{"formula": "Ca(HO)2 (P-3m1, 5 atoms per cell, 293 K, powder X-ray diffraction)", "source": "experimental", "unit cell volume [Å³]": 55}
{"formula": "CoSb3 (skutterudite, Im-3, Z = 8)", "source": "experimental", "unit cell volume [Å³]": 738}
{"formula": "ScNiBi (half-Heusler (MgAgAs type), F-43m, Z = 4, single crystal, X-ray diffraction)", "source": "experimental", "unit cell volume [Å³]": 237}
{"formula": "Ca2FeO3Br (P4/nmm, 14 atoms per cell)", "source": "experimental", "unit cell volume [Å³]": 210}
{"formula": "GdClO (P4/nmm, Z = 2, 295 K, powder X-ray diffraction)", "source": "experimental", "unit cell volume [Å³]": 104}
{"formula": "MgTm (CsCl type, Pm-3m, 2 atoms per cell)", "source": "experimental", "unit cell volume [Å³]": 53}
{"formula": "ZrN (NaCl type, Fm-3m, Z = 4, single crystal, neutron diffraction)", "source": "experimental", "unit cell volume [Å³]": 96}
{"formula": "SiO2 (P212121, 24 atoms per cell, diffraction)", "source": "experimental", "unit cell volume [Å³]": 374}
{"formula": "As2Os (Pnnm, Z = 2, 298 K, diffraction)", "source": "experimental", "unit cell volume [Å³]": 100}
{"formula": "Mg2VO4 (spinel, Fd-3m, Z = 8, slowly cooled)", "source": "experimental", "unit cell volume [Å³]": 590}
{"formula": "NdGaGe2O7 (P21/c, 44 atoms per cell, diffraction)", "source": "experimental", "unit cell volume [Å³]": 542}
{"formula": "Os (P63/mmc, 2 atoms per cell, powder X-ray diffraction)", "source": "experimental", "unit cell volume [Å³]": 28}
{"formula": "RbCeSe2 (alpha-NaFeO2 type delafossite, R-3m, hexagonal axes, 12 atoms per cell, 300 K, synchrotron x-ray and neutron powder co-refinement)", "source": "experimental", "unit cell volume [Å³]": 398}
{"formula": "Ca3Ga2Ge3O12 (garnet, Ia-3d, 160 atoms per cell, X-ray diffraction)", "source": "experimental", "unit cell volume [Å³]": 1840}
{"formula": "ZnTe (zincblende, F-43m, Z = 4, 300 K)", "source": "experimental", "unit cell volume [Å³]": 226}
{"formula": "Bi3Ru3O11 (Bi3GaSb2O11 type, Pn-3, Z = 4, X-ray diffraction)", "source": "experimental", "unit cell volume [Å³]": 805}
{"formula": "AlFe (B2, Pm-3m, Z = 1, powder, before milling, long-range order parameter 0.885, XRD full-pattern fitting)", "source": "experimental", "unit cell volume [Å³]": 25}
{"formula": "CoMoH8C2N2O4 (P21/c, Z = 4, 293 K, diffraction)", "source": "experimental", "unit cell volume [Å³]": 694}
{"formula": "Sb2S3 (Pnma, 20 atoms per cell, 128 K, diffraction)", "source": "experimental", "unit cell volume [Å³]": 484}
{"formula": "Tb2Sn2O7 (cubic pyrochlore, Fd-3m, Z = 8, 300 K, X-ray and neutron powder diffraction)", "source": "experimental", "unit cell volume [Å³]": 1130}
{"formula": "CuFeS2 (chalcopyrite, I-42d, Z = 4)", "source": "experimental", "unit cell volume [Å³]": 290}
{"formula": "Tb2S3 (Pnma, 20 atoms per cell, 295 K, powder X-ray diffraction)", "source": "experimental", "unit cell volume [Å³]": 433}
{"formula": "ZnF2 (rutile, P42/mnm, Z = 2)", "source": "experimental", "unit cell volume [Å³]": 70}
{"formula": "TiC (fcc, Fm-3m, Z = 4, X-ray diffraction)", "source": "experimental", "unit cell volume [Å³]": 81}
{"formula": "LiZnNbO4 (spinel, P4122, Z = 4)", "source": "experimental", "unit cell volume [Å³]": 311}
{"formula": "TbTl3 (ordered Cu3Au type, Pm-3m, 4 atoms per cell)", "source": "experimental", "unit cell volume [Å³]": 102}
{"formula": "C10H6Br2O2S3 (P-1, 46 atoms per cell, 100 K, diffraction)", "source": "experimental", "unit cell volume [Å³]": 628}
{"formula": "LaMnO3 (Pnma, Z = 4, diffraction)", "source": "experimental", "unit cell volume [Å³]": 243}
{"formula": "VSe2 (1T, P-3m1, 3 atoms per cell)", "source": "experimental", "unit cell volume [Å³]": 60}
{"formula": "Cu5B2Pd5 (F-43m, Z = 8, 293 K, diffraction)", "source": "experimental", "unit cell volume [Å³]": 1170}
{"formula": "Mn2FeO4 (alloy, I41/amd, Z = 4, 295 K, powder X-ray diffraction)", "source": "experimental", "unit cell volume [Å³]": 311}
{"formula": "Tl (hcp, P63/mmc, 2 atoms per cell, 298 K)", "source": "experimental", "unit cell volume [Å³]": 57}